Calculated properties

At the r2SCAN level, Zr5TaZn4 (P4/mmm) shows a mean atomic volume of 19 Å3/atom. Measurements on unstrained Ta (Im-3m) find a volume of 18.06 Å³/atom (diffraction). According to PET-MAD-S 1.6 (machine-learned potential), α-Ta ((111) biaxial strain, ε = +1%) has a mean atomic volume of 18 Å3/atom. At the SCAN level, W2RuCo (P4/mmm) shows a mean atomic volume of 14 Å3/atom. Experimentally, AgCuO2 (R-3m) has a volume of 12.39 Å³/atom (diffraction). At the r2SCAN level, AgCuO2 (Pmmm) shows a mean atomic volume of 13 Å3/atom. At the HSE06 level, TiAlO3 (R3m) shows a mean atomic volume of 10 Å3/atom. At the r2SCAN level, Ca2Mg2As2O (I4/mmm) shows a mean atomic volume of 19 Å3/atom. According to r²SCAN+rVV10, CaAcPTe (R3m) has a mean atomic volume of 32 Å3/atom. According to r2SCAN, Sn4O7 (P2/m) has a mean atomic volume of 13 Å3/atom.